B2GaMg2 (#194) | r2SCAN | ΔE_f: -0.13 eV atom⁻¹
cesium vanadium trichloride (#194), u: 5.2, double counting: following, kelvin: 600 | PBEsol+DMFT at 600 K with U = 5.2 eV | magnetic-ion contribution to the states at the poorer edge of the DMFT gap (0 if there is no gap or a wide band sets it): 86 %
hcp Ba (P63/mmc) | RPBE | volume per atom: 57.8 Å^3/atom [experiment: Ba (Im-3m): volume = 63.44 Å³/atom (300 K, diffraction)]
C3MoTa2 (#164) | PBEsol (remark: without LO-TO splitting) | highest Γ-point phonon frequency: 679 cm-1